Calculated properties

Compound & Symmetry & System & Method & Result & expt. \\
\hline
BaAg$_2$SnTe$_3$S & P1, triclinic & - & HSE06 hybrid DFT & computed E$_g$^dir 0.78 eV; computed electronic band gap E$_g$ with SOC included 0.79 eV; computed SOC-corrected minimum direct gap 0.79 eV & - \\
lutetium bismuth oxide (LuBi$_3$O$_6$) & R-3, rhombohedral & - & GW (G0W0 from r2SCAN) & computed E$_g$^dir 3.86 eV; Z(VBM) 0.76; renormalisation factor Z at the conduction-band minimum 0.81; computed electronic band gap E$_g$ with SOC included 3.49 eV; computed SOC-corrected minimum direct gap 3.58 eV & - \\
sodium radium americium oxide (NaRa$_2$AmO$_6$) & Fm-3m, cubic & - & HSE06 hybrid DFT & computed E$_g$^dir 3.71 eV; computed electronic band gap E$_g$ with SOC included 3.29 eV; computed SOC-corrected minimum direct gap 3.33 eV & - \\
RbAsF$_4$ & P2$_1$, monoclinic & - & HSE06 hybrid DFT & computed E$_g$^dir 6.23 eV; computed electronic band gap E$_g$ with SOC included 6.19 eV & - \\
hafnium oxide (HfO$_2$) & P4$_2$/nmc, tetragonal & - & GW (G0W0 from r2SCAN) & computed E$_g$^dir 6.88 eV; Z(VBM) 0.78; renormalisation factor Z at the conduction-band minimum 0.83; computed electronic band gap E$_g$ with SOC included 6.80 eV; computed SOC-corrected minimum direct gap 6.88 eV & HfO2 (phase not stated): smallest direct gap 5.9 eV, band gap 5.6 eV (approximate, gate dielectric) \\
thallium copper titanium telluride (TlCuTiTe$_3$) & P2$_1$/m, monoclinic & - & HSE06 hybrid DFT & computed E$_g$^dir 0.55 eV; computed electronic band gap E$_g$ with SOC included 0.32 eV; computed SOC-corrected minimum direct gap 0.40 eV & - \\
chalcopyrite MgSiP2 & I-42d & on the r2SCAN structure & DD-RSH-CAM & computed E$_g$^dir 2.18 eV & band gap 2.34 eV (chalcopyrite, UV-vis-NIR transmittance) \\
rubidium cobalt tin chloride (RbCo$_2$SnCl$_8$) & R-3, rhombohedral & - & HSE06 hybrid DFT & computed E$_g$^dir 2.29 eV; computed electronic band gap E$_g$ with SOC included 0.81 eV & - \\
RaGdCuO$_2$(BO$_3$) & P4bm, tetragonal & - & HSE06 hybrid DFT & computed E$_g$^dir 3.55 eV; computed electronic band gap E$_g$ with SOC included 2.79 eV & - \\
zinc telluride (ZnTe) & P6$_4$22, hexagonal & - & GW (G0W0 from r2SCAN) & computed E$_g$^dir 1.56 eV; Z(VBM) 0.78; renormalisation factor Z at the conduction-band minimum 0.80; computed electronic band gap E$_g$ with SOC included 1.42 eV; computed SOC-corrected minimum direct gap 1.44 eV & ZnTe (F-43m): band gap 2.26 eV (bulk) \\
PbCoF4 & I41/a & - & HSE06 hybrid DFT & computed E$_g$^dir 5.23 eV; computed electronic band gap E$_g$ with SOC included 4.82 eV & - \\
Mn4RhS8 & C2/m & - & HSE06 hybrid DFT & computed E$_g$^dir 0.35 eV & - \\
silver zinc tungsten oxide (AgZn$_2$WO$_6$) & C2/m, monoclinic & - & HSE06 hybrid DFT & computed E$_g$^dir 2.01 eV; computed electronic band gap E$_g$ with SOC included 1.87 eV & - \\
cesium lanthanum lutetium sulfide (Cs$_2$LaLuS$_4$) & P-3m1, trigonal & - & HSE06 hybrid DFT & computed E$_g$^dir 3.49 eV; computed electronic band gap E$_g$ with SOC included 3.05 eV & - \\
Na$_8$CmO$_6$ & P-1, triclinic & - & HSE06 hybrid DFT & computed E$_g$^dir 1.60 eV; computed electronic band gap E$_g$ with SOC included 1.43 eV & - \\
Rb2CdO2 & Pbcn & - & HSE06 hybrid DFT & computed E$_g$^dir 2.71 eV & - \\
Lu2Si2O7 & P-31m & - & r2SCAN0 & computed E$_g$^dir 7.37 eV; ρ$_{calc}$ 5.36 g/cc; energy above the convex hull of competing phases 186 meV per atom & Lu2Si2O7 (C2/m): optical gap 7.15 eV (10 K, exciton peak in synchrotron VUV luminescence excitation); Lu2Si2O7 (type C (monoclinic), C2/m): density 6.1 g/cm³ (powder, X-ray density) \\
Ca2MgTcO6 & P21/c & - & HSE06 hybrid DFT & computed E$_g$^dir 1.42 eV & - \\
barium manganese fluoride (Ba$_2$MnF$_7$) & P2$_1$/c, monoclinic & - & r2SCAN+U & computed E$_g$^dir 2.02 eV & - \\
Ac6IrO12 & R-3 & - & HSE06 hybrid DFT & computed E$_g$^dir 2.31 eV & - \\
strontium vanadium oxide (Sr$_2$V$_3$O$_9$) & Cc, monoclinic & - & r2SCAN+U & computed E$_g$^dir 1.59 eV & - \\
lithium iridium oxide (Li$_5$IrO$_6$) & C2/m, monoclinic & - & HSE06 hybrid DFT & computed E$_g$^dir 0.37 eV & - \\
rubidium gold tin selenide (RbAuSnSe$_3$) & P4cc, tetragonal & - & HSE06 hybrid DFT & computed E$_g$^dir 2.34 eV & - \\
radium strontium cobalt oxide (RaSr$_2$CoO$_5$) & I4/mcm, tetragonal & - & HSE06 hybrid DFT & computed E$_g$^dir 1.55 eV; computed electronic band gap E$_g$ with SOC included 1.52 eV & - \\